Simulation summary

[r²SCAN, quasi-harmonic to first order, at constant pressure, with the electrons' part, if any] Fe16Zr6Si7 in I4/mmm, tetragonal: r2SCAN isobaric heat capacity at 300 K = 682 J/(mol K)
[DFT (r2SCAN)] NaNdS2O8 in P-1, triclinic: 50 K vibrational entropy = 19 J/(mol K), 100 K vibrational entropy = 68 J/(mol K), 200 K vibrational entropy = 158 J/(mol K), 298 K vibrational entropy = 230 J/(mol K), 600 K vibrational entropy = 391 J/(mol K), 1000 K vibrational entropy = 529 J/(mol K)
[r²SCAN+rVV10] Pd2TaSe3 in P2_1/m, monoclinic: energy above the convex hull = 101 meV atom⁻¹, energy of cohesion = 4.78 eV atom⁻¹, DOS at E_F = 0.42 per eV per atom, bare Sommerfeld coefficient = 5.88 mJ/(mol K²), mass per unit volume = 8.32 g/cc, ΔH_f (incl. SOC) = -0.552 eV atom⁻¹
[DFT (r2SCAN)] TaNb12Al3 in Pmmm: energy above the convex hull = 7 meV atom⁻¹, energy of cohesion = 6.19 eV atom⁻¹, DOS at E_F = 1.08 per eV per atom, bare Sommerfeld coefficient = 40.5 mJ/(mol K²), mass per unit volume = 8.10 g/cc, ΔH_f (incl. SOC) = -0.192 eV atom⁻¹
[PBEsol+DMFT] Cu3AlNi2O6 in C2/m: γ = 60.67 mJ/(mol K²)
[DFT (r2SCAN)] Sc2Mg8Ag in P4/mmm: energy above the convex hull = 31 meV atom⁻¹, energy of cohesion = 2.28 eV atom⁻¹, DOS at E_F = 0.53 per eV per atom, bare Sommerfeld coefficient = 13.6 mJ/(mol K²), mass per unit volume = 2.61 g/cc
[DFT (r2SCAN)] Y8As3Se5 in R-3m, rhombohedral: energy above the convex hull = 0.0 meV atom⁻¹, energy of cohesion = 5.38 eV atom⁻¹, DOS at E_F = 0.30 per eV per atom, bare Sommerfeld coefficient = 11.5 mJ/(mol K²), mass per unit volume = 5.69 g/cc
[DFT (r2SCAN)] Y6C3OS2 in C2/m, monoclinic: energy above the convex hull = 64 meV atom⁻¹, energy of cohesion = 6.31 eV atom⁻¹, DOS at E_F = 0.014 per eV per atom, bare Sommerfeld coefficient = 0.4 mJ/(mol K²), mass per unit volume = 5.02 g/cc
[PBEsol+DMFT] Al2CuCo (110) in Fm-3m, cubic, 8.2 Å thin film: γ = 6.956 mJ/(mol K²)
[r²SCAN+rVV10] CuNaTe2Se4 in I-42m, tetragonal: energy above the convex hull = 88 meV atom⁻¹, energy of cohesion = 2.89 eV atom⁻¹, DOS at E_F = 0.32 per eV per atom, bare Sommerfeld coefficient = 6.00 mJ/(mol K²), mass per unit volume = 5.21 g/cc, ΔH_f (incl. SOC) = -0.254 eV atom⁻¹
[DFT (r2SCAN)] Nd2Li2Ge3 in Cmcm, orthorhombic: energy above the convex hull = 0.0 meV atom⁻¹, DOS at E_F = 0.17 per eV per atom, bare Sommerfeld coefficient = 2.73 mJ/(mol K²), mass per unit volume = 6.00 g/cc
[DFT (r2SCAN)] Y3RhIr2 in Cmmm: energy above the convex hull = 8 meV atom⁻¹, energy of cohesion = 6.22 eV atom⁻¹, DOS at E_F = 0.34 per eV per atom, bare Sommerfeld coefficient = 4.74 mJ/(mol K²), mass per unit volume = 10.46 g/cc, ΔH_f (incl. SOC) = -0.854 eV atom⁻¹
[PBEsol+DMFT] LiCo2Si in Fm-3m: γ = 4.784 mJ/(mol K²)
[DFT (r2SCAN)] Hf6Co5Ni in Immm: energy above the convex hull = 34 meV atom⁻¹, energy of cohesion = 5.93 eV atom⁻¹, DOS at E_F = 0.52 per eV per atom, bare Sommerfeld coefficient = 14.8 mJ/(mol K²), mass per unit volume = 12.4 g/cc, ΔH_f (incl. SOC) = -0.403 eV atom⁻¹
[DFT (r2SCAN)] Ni2YB2C in I4/mmm, tetragonal: superconducting gap parameter Δ = 1.4 meV, superconducting gap spread = 120 %, λ_L = 55 nm, SC coherence length (ξ) = 34 nm, phonon-enhanced Sommerfeld coefficient = 16 mJ/(K² mol of formula units), N(E_F) for both spins = 0.64 per eV per atom [observed: Sommerfeld coefficient 19.68 mJ/(mol K²) (at low temperatures, by heat capacity in 9 T, on a polycrystal)]
[DFT (r2SCAN)] Sn6Ag3Sr2 in P-62m, hexagonal: energy above the convex hull = 100 meV atom⁻¹, energy of cohesion = 3.13 eV atom⁻¹, DOS at E_F = 0.36 per eV per atom, bare Sommerfeld coefficient = 9.3 mJ/(mol K²), mass per unit volume = 6.69 g/cc, ΔH_f (incl. SOC) = -0.241 eV atom⁻¹
[PBEsol+DMFT] RuIr in R-3m, rhombohedral: γ = 4.878 mJ/(mol K²)
[DFT (r2SCAN)] PdAl with 4 of 12 Pd atoms replaced by Au: volume change on formation from the elements = -5.74 %, enthalpy of formation = -0.755 eV/atom, energy above competing phases = 0.0031 eV/atom
[DFT (r2SCAN)] Al2Pt6Ca3 in Im-3m, cubic: energy above the convex hull = 45 meV atom⁻¹, energy of cohesion = 5.38 eV atom⁻¹, DOS at E_F = 0.35 per eV per atom, bare Sommerfeld coefficient = 9.0 mJ/(mol K²), mass per unit volume = 10.45 g/cc, ΔH_f (incl. SOC) = -1.024 eV atom⁻¹
[PBEsol+DMFT] Ag3CrS4 in P-43m, cubic: γ = 55.032 mJ/(mol K²)
[DFT (r2SCAN)] Ag4Y5Ca in P4/mmm, tetragonal: energy above the convex hull = 41 meV atom⁻¹, energy of cohesion = 3.64 eV atom⁻¹, DOS at E_F = 0.71 per eV per atom, bare Sommerfeld coefficient = 16.7 mJ/(mol K²), mass per unit volume = 5.70 g/cc
[PBEsol+DMFT] Al2Co3Ti5 (110) in P4/mmm, tetragonal, 4.0 Å thin film: γ = 35.17 mJ/(mol K²)
[r²SCAN+rVV10] a-Hf22Al6.2Zr6.2O65.6 (remark: a learned potential made the glass): vibrational entropy at 300 K = 2.27 k_B per atom, zero point energy E_ZP = 71.3 meV atom⁻¹
[DFT (r2SCAN)] Sc2S3 in R-3: 50 K vibrational entropy = 7.0 J/(mol K), 100 K vibrational entropy = 32.0 J/(mol K), 200 K vibrational entropy = 88.0 J/(mol K), 298 K vibrational entropy = 130.0 J/(mol K), 600 K vibrational entropy = 212.5 J/(mol K), 1000 K vibrational entropy = 275.0 J/(mol K) [observed: Sc2S3 (Fddd): standard entropy 29.5 cal/(mol K) (298 K)]
[PBEsol+DMFT] CaRu2S5O in Cm, -1% uniaxial strain along [100]: γ = 10.476 mJ/(mol K²)
[PBEsol+DMFT] ε-FeSi-type NiSi: γ = 1.374 mJ/(mol K²) [observed: NiSi (Pnma): Sommerfeld coefficient 1.73 mJ/(mol K²)]
[r²SCAN+rVV10] YCa6Te8 in Fm-3m, cubic: energy above the convex hull = 65 meV atom⁻¹, energy of cohesion = 4.27 eV atom⁻¹, DOS at E_F = 0.40 per eV per atom, bare Sommerfeld coefficient = 14.1 mJ/(mol K²), mass per unit volume = 4.47 g/cc, ΔH_f (incl. SOC) = -1.759 eV atom⁻¹
[DFT (r2SCAN)] NiRu2Al3 in Cmmm: energy above the convex hull = 0.0 meV atom⁻¹, energy of cohesion = 5.45 eV atom⁻¹, DOS at E_F = 0.22 per eV per atom, bare Sommerfeld coefficient = 3.12 mJ/(mol K²), mass per unit volume = 7.40 g/cc
[a learned potential, harmonic, at constant volume, without any electrons' part, on a structure that the potential relaxed and DFT didn't] BeTi in Pm-3m, cubic: harmonic heat capacity at 298 K by a learned potential = 39.2 J/(mol K)
[DFT (r2SCAN)] delta-Ni2Al3 in P-3m1: V(300 K) = 13.67 Å^3/atom, density ρ at T = 300 K = 4.82 g/cc, static-lattice bulk modulus = 145 GPa, inverse compressibility at 0 K = 142 GPa, inverse compressibility at 300 K = 139 GPa, heat capacity at constant pressure (T = 300 K) = 111.5 J/(mol K) [observed: density 4.787 g/cm³ (X-ray)]
[PBEsol+DMFT] CuSr2O3 in Immm, orthorhombic, (001)-plane biaxial strain: -1.2%: γ = 2.922 mJ/(mol K²)
[DFT (r2SCAN)] Ga2Au4Sr3 in C2/m, monoclinic: energy above the convex hull = 5 meV atom⁻¹, energy of cohesion = 3.49 eV atom⁻¹, DOS at E_F = 0.53 per eV per atom, bare Sommerfeld coefficient = 11.25 mJ/(mol K²), mass per unit volume = 8.91 g/cc, ΔH_f (incl. SOC) = -0.752 eV atom⁻¹